AMSET without the carriers' screening of phonons (r2SCAN's bands fitted to HSE06's, with spin-orbit coupling) predicts that LiRhS2 (space group P-3m1, no. 164) (temperature: 300, bands: hse06, carriers: holes, doping: 19) has an AMSET hole drift mobility at T = 300 K of 35 cm²/(V s), a μh (AMSET, 300 K, second-best axis) of 46 cm²/(V s), a relative contribution of polar optical phonons to hole scattering in the pure crystal at 300 K of 85 %, an intrinsic hole–polar-phonon scattering rate at 300 K of 30.8 per ps, an AMSET-calculated mobility at 300 K for a hole concentration of 10¹⁹ cm⁻³ of 19 cm²/(V s) and a σ (p = 10¹⁹ cm⁻³, 300 K, AMSET) of 31 S/cm.
HSE gives Br2Ra2Se (space group P-3m1, no. 164) a calculated smallest valence-to-conduction band separation at the same k-point of 3.99 eV.
DD-r2SCANH with spin-orbit coupling predicts that CuNaTe (space group P4/nmm, no. 129) has a difference between the lowest direct and fundamental band gaps (E_dir − Eg) in DD-r2SCANH of 0.00 eV.
r2SCAN+rVV10 predicts that GeTa3 (space group I-4, no. 82) has a crystallographic density Dx of 14.91 g/cc, a ΔE vs. competing phases of 19 meV/atom, a crystal binding energy relative to isolated atoms of 7.59 eV/atom and a DOS(EF) of 0.61 per eV per atom. As measured, GeTa3 (I-4) has a density of 14.83 g/cm³ (Fe3P type, X-ray density, X-ray powder diffraction).
r2SCANh predicts that MoNaNbO6 (space group R3, no. 146) has a calculated smallest valence-to-conduction band separation at the same k-point of 3.56 eV and a crystallographic density Dx of 4.47 g/cc.
GGA-PBE predicts that AlN (aluminum nitride) has a volume of 10.7 Å³ per atom. Measurements on it find a volume of 10.43 Å³/atom (diffraction).
r2SCAN predicts that BP:Be (N_Be = 10^17 cm⁻³, T_growth = 1100 °C, anion share = 0.5) has a log10 of the p-type carrier density in 1/cm³ of 16.94, an acceptor level measured from the valence-band edge of 0.0727 eV and a supersaturation expressed as a chemical potential difference of -0.720 eV.
HSE predicts that AgF6InRb2 (space group I4/m, no. 87) has a formation energy from the elements of -2.48 eV/atom.
PET-OMAD, quasi-harmonic to first order (on a structure that the potential relaxed and DFT didn't) predicts that HfTiC2 (space group R-3m) has an average linear thermal expansion coefficient at 300 K (machine-learning potential) of 6.6 10⁻⁶/K, an average linear CTE (300–1000 K, MLIP) of 8.0 10⁻⁶/K, a Grüneisen parameter γ at 300 K (MLIP) of 1.68, a lattice thermal expansion coefficient (1/a)(da/dT) at 300 K with an ML potential of 5.3 10⁻⁶/K, a coefficient of thermal expansion in the b direction at 300 K calculated with a machine learning interatomic potential of 5.3 10⁻⁶/K and an αc (300 K, MLIP) of 9.0 10⁻⁶/K.
GGA-PBEsol predicts that CRuZr2 (space group P63/mmc, no. 194) has a lowest optical phonon frequency at Γ (imaginary shown as negative) of 54.66 cm^-1, a phonon contribution to the basal-plane electrical resistivity at 300 K of 78.09 μΩ cm, an e-ph resistivity at 300 K (I ∥ c) of 46.03 μΩ cm, an electron-phonon coupling parameter of 1.362 and an electronic mean free path at T = 300 K of 2.087 nm.
r2SCAN+rVV10 predicts that TlCu(CO3)(OH) (space group P63/m, no. 176) (remark: the magnetic order is undecided) has a maximum magnetic moment on an individual atom of 0.70 μB and a saturation magnetization of 0.11 T.
r²SCAN gives K2BaOTe (space group Cmcm) a net spin moment of 0.00 Bohr magnetons per atom.
GGA-PBEsol gives fcc lanthanum trihydride a mean density of states in a window of roughly ±0.2 eV centred on EF of 0.086 states/eV per atom, a G_VRH of 30.35 GPa, a Young's modulus E in the Hill approximation of 81.43 GPa, an elastic constant C11 of 92.46 GPa, an elastic constant C12 of 82.33 GPa and an elastic constant C44 of 78.53 GPa.
GGA-PBE predicts that GdIr2 (space group P63/mmc, no. 194) has a formation energy from the elements of -0.77 eV/atom. In experiments on GdIr2 (Fd-3m), the formation enthalpy is -210 kJ/mol (powder, direct synthesis calorimetry).
SevenNet-l3i5+D3(BJ) (machine-learned potential) gives a nanosheet of OSb2Te2 (space group C2/m, no. 12) (2 ML) a cleaving energy of 0.49 J/m^2.
r²SCAN predicts that Ga2O5Si (space group Pnnm, no. 58) has a volume of 11.6 Å³ per atom.